Computed values

Sr$_{3}$AcV$_{2}$O$_{8}$ (space group C2, monoclinic) / r2SCAN+U / volume per atom: 13.6 Å^3/atom
PbWO$_{3}$ (space group Pm$\bar{3}$m, cubic) / HSE06 / volume per atom: 12.7 Å^3/atom
Ge5C2F2 (space group P-1) / r2SCAN+rVV10 / volume per atom: 18.1 Å^3/atom
AlGa3N4 (space group I-42m) / PBEsol / volume per atom: 11.1 Å^3/atom
zinc-blende copper monoiodide, under 2 GPa / GFN1-xTB (tight binding) / volume per atom: 28.6 Å^3/atom [observed: CuI (F-43m) at ambient pressure: volume = 29.08 Å³/atom (diffraction)]
La$_{2}$Ir$_{4}$Ge$_{3}$As (space group P$\bar{4}$m2, tetragonal) / r2SCAN / volume per atom: 18.7 Å^3/atom
BaS$_{3}$ (barium trisulfide) (space group Aea2, orthorhombic) / r2SCAN / volume per atom: 28.5 Å^3/atom [observed: BaS3 (P21212): volume = 24.16 Å³/atom (diffraction)]
cubic nitrogen(IV) oxide / BEEF-vdW / volume per atom: 14.5 Å^3/atom [observed: volume = 12.94 Å³/atom (100 K, diffraction)]